Formula	Symmetry	Case	lab value	Method	Remark	Result
Au2Nb	#191	at 12 GPa	-	PET-OMAD-S (machine-learned potential)	without LO-TO splitting	highest-frequency Γ mode without LO–TO splitting 199 cm^-1
tetragonal dimolybdenum boride	#140	neutral Mo vacancy, Mo-rich	-	r2SCAN	Another defect let the crystal relax to a form that is 6 meV per atom lower, so the crystal may be unstable, though in a metal so small a gain may come from the sampling of k-points	formation energy of the unrelaxed defect 3.10 eV; change in total magnetic moment 0.0 Bohr magnetons
GeSi6C	#156	+1.5% biaxial strain in the (0001) plane	-	PET-MAD-S 1.6 (machine-learned potential)	-	lowest q = 0 optical phonon frequency ν_opt (minus sign if imaginary) 84.13 cm^-1
Nd2Te3	Pnma	-	Nd2Te3 (phase not stated): formation enthalpy = -190 kcal/mol, or -1.65 eV/atom (298 K)	HSE06+D3	-	enthalpy of formation -1.8 eV/atom
TlSrLaCuO5	P4mm	-	-	r²SCAN+U	-	enthalpy of formation -2.2 eV/atom
Zn2PbCaO2S2	#156	on the lattice of SrPbZn2O2S2	-	vdW-DF-cx	-	computed minimum direct energy gap 2.261 eV
C22H15ClN2	#2	-	-	r²SCAN+rVV10	-	enthalpy of formation 0.0 eV/atom
Zn4Pd2Sr	#136	-	-	r2SCAN	-	average volume per atom 18 Å³ per atom
LuTaO4	I41/a	-	-	r2SCAN	-	strongest infrared line wavenumber 637 cm^-1; band strength A of the most intense IR absorption 2486 km/mol; total IR intensity 5499 km/mol; highest polar longitudinal optical phonon frequency 807 cm^-1
Ta3Mn8Al	P3m1	-	-	r2SCAN	-	bulk modulus B0 126 GPa
Pd2DyGe	#62	-	-	r2SCAN	-	abs. cross section per particle volume (small sphere in water, 400–700 nm) 16 μm²/μm³; abs. cross section per particle volume (small sphere in water, 700–1350 nm) 4.8 μm²/μm³
melt-quenched amorphous In0.5Ga0.3Ge0.2Ox	-	-	-	r²SCAN+rVV10	a learned potential made the glass	specific heat capacity in the harmonic approximation at 100 K 0.181 J/(g K); specific heat capacity in the harmonic approximation at 150 K 0.265 J/(g K); specific heat capacity in the harmonic approximation at 200 K 0.330 J/(g K); specific heat capacity in the harmonic approximation at 250 K 0.378 J/(g K); specific heat capacity in the harmonic approximation at 300 K 0.415 J/(g K); specific heat capacity in the harmonic approximation at 400 K 0.461 J/(g K)
NiCo2Ta	#123	-	-	LDA (VWN)	-	computed bandgap energy 0.0 eV
melt-quenched amorphous indium-gallium-zinc-oxygen (14.3 at.% In, 14.3 at.% Ga, 14.3 at.% Zn and 57.1 at.% O)	-	Ta dopant on a Ga site, mean over sites	-	r2SCAN	the same calculation in HSE06 failed its lab check; a learned potential made the glass	(+2/0) thermodynamic transition level above the valence band edge 2.24 eV
TiRh2Sb	#139	-	-	r2SCAN	-	density of states at the Fermi level 0.50 per eV per atom
Fe9Al2Pt	P-3m1	-	-	HSE06	-	average volume per atom 13 Å³ per atom
AgLa2Sr	#99	-	-	PBEsol	-	bulk modulus B0 28 GPa
Y6Pt2Zn	Immm	-	-	r2SCAN	-	density of states at the Fermi level 0.94 per eV per atom
melt-quenched amorphous Si:H (45 at.% H, mass density 2.042 g cm⁻³)	-	-	-	r²SCAN+rVV10	a learned potential made the glass; this method failed its lab check; its conductivities tend to be low	κAF at 100 K 0.329 W/mK; κAF at 150 K 0.415 W/mK; κAF at 200 K 0.473 W/mK; κAF at 250 K 0.514 W/mK; κAF at 400 K 0.579 W/mK; κAF at 500 K 0.599 W/mK
Ti3CNS	#164	-	-	r2SCAN	-	density of states at the Fermi level 0.42 per eV per atom
ZrNiRuAl	F-43m	-	-	r2SCAN	-	volume dependence of the magnetic moment, ∂ln m/∂ln V 6.16; bulk modulus 176 GPa
CaYPtSi3	Imm2	-	-	r2SCAN	-	wavelength of the dip in R(λ) 560 nm; minimum reflectance of the dip 39 %
AuFe3N	#221	-	-	r2SCAN	-	unscreened Drude ħω_p 3.36 eV; energy of the lowest-lying plasmon 10.75 eV; solar absorptance of an opaque sample 47 %; daylight transmission at 10 nm thickness 27 %; ⟨ε2^inter⟩ (800–2500 nm) 29
Ca3Au2Ga9	Immm	-	-	r2SCAN	-	width of the hyperbolic region 0.00 eV; ⟨ε2^inter⟩ (800–2500 nm) 46
Ag10Pd2Sr	#69	-	-	r2SCAN	-	unscreened Drude ħω_p 5.40 eV; smallest principal value of unscreened ħω_p 5.26 eV; energy of the lowest-lying plasmon 7.07 eV; quasi-static Q_LSPR (−ε1/ε2) at 633 nm 1.4; solar absorptance of an opaque sample 26 %; daylight transmission at 10 nm thickness 44 %
Rh3U3Sb4	#220	-	band gap = 0 eV (metallic, no gap)	HSE06	-	computed bandgap energy 0.0 eV
Ca2PI(10-14) (R-3m)/GdInO3(10-10) (P63cm) junction	-	-	-	r²SCAN+rVV10	-	separation work 1.55 J/m^2; shortest nearest-neighbor distance across the interface 2.25 Å; dipole potential step across the interface 0.610 eV
CrRu5	Cm	-	-	r2SCAN	-	elastic tensor component C11 529 GPa; elastic tensor component C12 151 GPa; elastic tensor component C13 164 GPa; elastic tensor component C22 525 GPa; elastic tensor component C23 168 GPa; elastic tensor component C33 510 GPa
SrCa5	P4/mmm	-	-	r2SCAN	-	principal component of the electric field gradient at the strontium site -1.32 ×10²¹ V/m²; asymmetry parameter of the electric field gradient at Sr 0.00; unsigned quadrupole coupling constant (QCC) of Sr 9.70 MHz; highest-frequency Sr NQR line 1.62 MHz
BGaAlP3	P3m1	-	-	HSE06	-	computed bandgap energy 1.7 eV
P6/mmm LaCu2(10-11) on P63/mmc MoSe2(0001)	-	-	-	r²SCAN+rVV10	this method failed a lab check: work of separation	separation work 1.00 J/m^2
C15H15F3N4O2	#2	-	-	r²SCAN+rVV10	-	E above hull 266 meV atom⁻¹; atomization energy per atom 4.91 eV/atom; theoretical density 1.56 g/cm^3